Computed values

* EuAu3 (P63/mmc): r2SCAN meta-GGA crystallographic density D_x 13.82 g/cm^3, E_hull (compound itself excluded from the hull) 25 meV per atom, cohesive energy 3.77 eV atom⁻¹, electronic DOS g(E_F) 0.55 per eV per atom
* cubic Ra₂AcBiO₆ (Fm-3m): r2SCAN with spin-orbit coupling spin splitting at the top of the valence band with the r2SCAN meta-GGA 0.000 meV, α_R (VBM, r2SCAN) 0.00 eV Å, CBM spin splitting (r2SCAN) 0.000 meV, α_R (CBM, r2SCAN) 0.00 eV Å, valence-band-edge valley splitting calculated with r²SCAN 0.000 meV
* tetragonal BeSeO₄ (I-4), same cell size and shape as BeSO₄: r2SCAN meta-GGA wavenumber of the lowest-lying optical phonon at the Brillouin zone centre (negative if imaginary) 205.8 cm^-1
* CsCl-type RuSi (Pm-3m): CHGNet 0.3.0 (machine-learned potential) mean atomic volume 12.7 A^3/atom
* monoclinic CdAl₂GeN₄ (Pc): r2SCAN meta-GGA mean atomic volume 11.7 A^3/atom
* rhombohedral RbSc(CO₃)₂ (R-3m): r2SCAN+rVV10 ΔH_f -2.30 eV atom⁻¹
* triclinic CH₃O₂N (P-1), element: O: r2SCAN, with a core hole site-averaged oxygen 1s XPS binding energy calculated with a core hole 530.41 eV, ΔE_B of O 1s (max − min over sites) 1.32 eV
* triclinic SrTiCl₆ (P1): r2SCAN meta-GGA mean atomic volume 27.5 A^3/atom
* tetragonal LuTaO₄ (I4₁/a): r2SCANh calculated energy gap 5.82 eV
* cubic CaMgPd₂ (Fm-3m), wavelength: 633, thickness: 10: DFT (PBEsol) CIELAB yellow-blue coordinate b* 8, C* (CIE L*C*h) 9, total solar absorptance of a smooth, flat surface 28 %, visible light transmission (VLT) at 10 nm film thickness 45 %, width of the energy window where the principal components of Re ε differ in sign 0.00 eV, ΔR between polarizations at 633 nm 1 points
* rutile SnO2 (P42/mnm), -3% biaxial strain in the (001) plane: PBEsol+D3 wavenumber of the lowest-lying optical phonon at the Brillouin zone centre (negative if imaginary) -62.46 cm^-1
* BaPd2Sb2 (P4/mmm), +2% biaxial strain in the (001) plane, other dimensions held: DFT (PBEsol) mean density of states in a window of roughly ±0.2 eV centred on E_F 0.378 states/eV per atom, total energy per atom referenced to zero strain 9.010 meV per atom, mean in-plane stress σ_∥ (positive = tensile) 2.893 GPa
* hexagonal Ti₅Si₃B (P6₃/mcm): r2SCAN meta-GGA ΔH_f -0.83 eV atom⁻¹
* Ra2BaZrO5 (P4/mmm): r2SCAN meta-GGA mean atomic volume 18.9 A^3/atom
* TiTeSe (P3m1): r2SCAN+D4 barrier height for layer gliding 0.77 meV/Å^2, energy barrier for interlayer sliding at the more resistant gap if two exist 1.10 meV/Å^2
* cubic Sc₃PbSe₄ (Pm-3m): DFT (PBE) mean atomic volume 23.0 A^3/atom
* Ba2ThP2 (R-3m): r2SCAN+rVV10 exfoliation energy per unit area 43.2 meV/Å^2
* KMnF4 (C2/c): r2SCAN+U mean atomic volume 14.3 A^3/atom; vs measured: KMnF4 (P21/c): volume 14.15 Å³/atom (293 K, diffraction)
* orthorhombic KTiO₂F (Pmma): r2SCAN+rVV10 ΔH_f -3.23 eV atom⁻¹
* hexagonal GdScB₄ (P6/mmm): r2SCAN meta-GGA ΔH_f -0.70 eV atom⁻¹
* hexagonal BaNiP (P6₃/mmc): DFT (PBE) crystallographic density D_x 5.65 g/cm^3, cohesive energy 4.16 eV atom⁻¹, electronic DOS g(E_F) 0.82 per eV per atom
* monoclinic Hg₂SbF₇ (P2/m): the Bethe-Salpeter equation (on r2SCAN's bands) BSE-calculated electron–hole binding energy of the lowest-lying spin-singlet exciton 0.827 eV, E(first bright exciton) − E(S_1) 0.000 meV, splitting between the lowest singlet and the first non-dark singlet 0.000 meV, total oscillator strength of the lowest bright exciton 3.57 per nm³, oscillator strength f of the lowest-energy bright exciton, maximized over light polarization 10.7 per nm³, ΔE_ST 690.2 meV
* Li4WO5 (I4/m): r2SCAN meta-GGA mean atomic volume 8.7 A^3/atom
* rhombohedral Pt₂GeSiSe₂ (R3): r2SCAN+rVV10 average electron effective mass 0.45 m_0
* hexagonal Cs₂HfCl₆ (P6₃mc): r2SCAN meta-GGA crystallographic density D_x 3.83 g/cm^3, E_hull (compound itself excluded from the hull) -64 meV per atom, cohesive energy 4.06 eV atom⁻¹; vs measured: Cs2HfCl6 (Fm-3m): density 3.9 g/cm³ (single crystal)
* rock salt ScN, (001) facet, 6.8-Å-thick slab: HSE06 hybrid DFT surface ionization potential (IP) 4.06 eV
* trigonal NaPbLaF₆ (P3): r2SCAN with spin-orbit coupling CBM spin splitting (r2SCAN) 202 meV, spin splitting at the top of the valence band with the r2SCAN meta-GGA 0.000 meV, α_R (VBM, r2SCAN) 0.00 eV Å, valence-band-edge valley splitting calculated with r²SCAN 0.000 meV
* Cs6Fe2O5 (C2/m): r2SCAN meta-GGA site magnetic moment (max.) 3.10 μ_B, net magnetization 0.00 T, FM stabilisation energy against the most favourable competing order -102 meV per magnetic atom
* tetragonal In₂Ni (I4/mcm): MACE-MPA-0 (machine-learned potential) C44 27.75 GPa, ν_H 0.291, speed of sound (longitudinal, polycrystalline) 3.744 km/s, S-wave velocity of the polycrystalline material 2.032 km/s, Debye temperature derived from elastic moduli 253.5 K
* VReO6 (P1): r2SCAN+rVV10 calculated energy gap 1.32 eV
* PrNiH3 (Cmcm), (010) surface, no spin: r2SCAN meta-GGA work function φ 3.31 eV
* B2 RhAl: DFT (PBEsol) electron-phonon coupling strength λ 0.117, electron mean free path (EMFP) at room temperature 55.93 nm